Calculated properties

We ran a learned potential on a-Si–Sr–Sc–Ti–O–N (19.9 at.% Si, 9 at.% Sr, 7.8 at.% Sc, 2.3 at.% Ti, 52.4 at.% O and 8.5 at.% N) and found that its density is 3.301 g/cm³, its number density is 71.831 atoms/nm³ and its mean coordination of the cations is 5.117.
When CoTa2B3 (space group P6/mmm, hexagonal) is calculated with DFT-r2SCAN, the density is 12.30 g/cm³, the energy above competing phases is 149 meV/atom, the cohesive energy is 7.10 eV/atom and the states at Fermi level is 0.48 per eV per atom.
When SrCu2GeSe2S2 (space group P3121) is calculated with DFT-r2SCAN, the density is 4.73 g/cm³, the energy above competing phases is 14 meV/atom and the cohesive energy is 3.92 eV/atom.
When a-Ga–Al–Zn–O (26 at.% Ga, 9.1 at.% Al, 6.2 at.% Zn and 58.8 at.% O) is calculated with r2SCAN+rVV10 (remark: a learned potential made the glass), the density is 4.828 g/cm³, the Young's modulus is 120.054 GPa, the mean coordination of the cations is 4.508, the mean bond length is 1.882 Å and the formation energy is -2.232 eV/atom.
When silicon carbide (SiC) (space group R-3m, rhombohedral) is calculated with r2SCAN+rVV10, the density is 3.05 g/cm³ and the cohesive energy is 6.20 eV/atom. When SiC (4-layer polytype, P63mc) is measured, the density is 3.2 g/cm³ (ceramic, sintered, mixed 4H/6H, powder with 1.69 wt% O). When SiC (phase not stated) is measured, the cohesive energy is 6.34 eV per atom (bulk 3D crystal).
We ran r2SCAN+rVV10 on Ag2SrGeTe4 (space group I222, orthorhombic) and found that its density is 6.04 g/cm³, its energy above competing phases is 27 meV/atom, its cohesive energy is 3.33 eV/atom and its states at Fermi level is 0.06 per eV per atom.
When L10 PtPd (space group P4/mmm) is calculated with DFT-PBEsol, the density is 16.79 g/cm³, the mean distance to the nearest neighbour is 2.706 Å, the lattice constant a is 3.305 Å, the lattice constant c is 2.730 Å and the mean distance from the Pt site to its 14 nearest neighbours is 2.881 Å.
We ran DFT-r2SCAN on tetragonal Bi2Pd and found that its density is 11.50 g/cm³, its energy above competing phases is 63 meV/atom, its cohesive energy is 3.04 eV/atom and its states at Fermi level is 0.43 per eV per atom. Experiment gives it a density of 11.87 g/cm³ (β, X-ray density).
We ran r2SCAN+rVV10 on BiAsS3 (space group Pnma, orthorhombic) and found that its density is 5.09 g/cm³, its energy above competing phases is 44 meV/atom and its cohesive energy is 3.22 eV/atom.
We ran r2SCAN+rVV10 on Bi3In3S8 (space group R-3m) and found that its density is 5.50 g/cm³, its energy above competing phases is 125 meV/atom, its cohesive energy is 3.36 eV/atom and its states at Fermi level is 0.22 per eV per atom.
When FeCoHf metallic glass (atomic ratio Fe:Co:Hf = 68:22:10) is calculated with DFT-r2SCAN (remark: a learned potential made the glass), the density is 9.011 g/cm³ and the formation energy is 0.032 eV/atom.
We ran r2SCAN+rVV10 on a-Hf–Al–La–O (28.8 at.% Hf, 3.4 at.% Al, 2.1 at.% La and 65.8 at.% O) (remark: a learned potential made the glass) and found that its density is 8.903 g/cm³, its Young's modulus is 145.514 GPa, its mean coordination of the cations is 6.353, its mean bond length is 2.118 Å and its formation energy is -3.696 eV/atom.
We ran DFT-r2SCAN on Pd (space group R-3m) and found that its density is 11.76 g/cm³, its mean distance to the nearest neighbour is 2.757 Å, its lattice constant a is 2.757 Å, its lattice constant c is 20.54 Å and its shortest distance from Pd to another atom is 2.757 Å. In experiments on Pd (cubic, Fm-3m), the density is 12 g/cm³ (293 K).
When Sr4Sb2N (space group I4/mmm, tetragonal) is calculated with r2SCAN+rVV10, the density is 4.67 g/cm³.
When Ni2TaTeSe (space group Pnma, orthorhombic) is calculated with r2SCAN+rVV10, the density is 9.07 g/cm³, the energy above competing phases is -4 meV/atom, the cohesive energy is 5.14 eV/atom and the states at Fermi level is 0.52 per eV per atom.
We ran r2SCAN+rVV10 on GeTa2Te4 (space group P21/c) (no spin) and found that its density is 8.50 g/cm³, its cohesive energy is 4.82 eV/atom and its states at Fermi level is 0.029 per eV per atom.
We ran DFT-r2SCAN on La2Au3ZnSn4 (space group P-4m2) and found that its density is 9.69 g/cm³.
We ran DFT-r2SCAN on KSiF5 (space group R3m, rhombohedral) and found that its density is 2.09 g/cm³, its energy above competing phases is 29 meV/atom and its cohesive energy is 4.79 eV/atom.
When CdPdY (space group P-62m, hexagonal) is calculated with DFT-r2SCAN, the density is 7.881 g/cm³, the mean distance to the nearest neighbour is 2.872 Å, the lattice constant a is 7.644 Å, the lattice constant c is 3.844 Å and the mean distance from the Cd site to its 4 nearest neighbours is 2.817 Å. Measurements on it find a = 7.56 Å (Guinier powder X-ray diffraction).
We ran DFT-r2SCAN on Mn2WAl (space group Fm-3m) and found that its density is 9.34 g/cm³, its energy above competing phases is 93 meV/atom, its cohesive energy is 4.58 eV/atom and its states at Fermi level is 0.38 per eV per atom.
We ran r2SCAN+rVV10 on a-Si–Al–O (27.3 at.% Si, 7.3 at.% Al and 65.5 at.% O) (remark: a learned potential made the glass) and found that its density is 2.321 g/cm³, its Young's modulus is 70.905 GPa, its mean coordination of the cations is 4.005, its mean bond length is 1.648 Å and its formation energy is -2.987 eV/atom.
When a-GeSbSeS (atomic ratio Ge:Sb:Se:S = 20:22:43:15) is calculated with r2SCAN+rVV10 (remark: a learned potential made the glass), the density is 4.587 g/cm³, the Young's modulus is 19.717 GPa, the mean coordination is 2.670, the mean bond length is 2.496 Å and the formation energy is -0.185 eV/atom.
When Zn7Se4S2Te (space group Cm, monoclinic) is calculated with DFT-HSE06, the density is 4.988 g/cm³, the mean distance to the nearest neighbour is 2.417 Å, the lattice constant a is 28.73 Å, the lattice constant b is 4.023 Å, the lattice constant c is 5.672 Å and the β of the conventional cell is 101.4 °.
When Th3Ni3Bi4 (space group P4/nmm) is calculated with DFT-r2SCAN, the density is 11.46 g/cm³, the energy above competing phases is 234 meV/atom, the cohesive energy is 4.56 eV/atom and the states at Fermi level is 0.43 per eV per atom.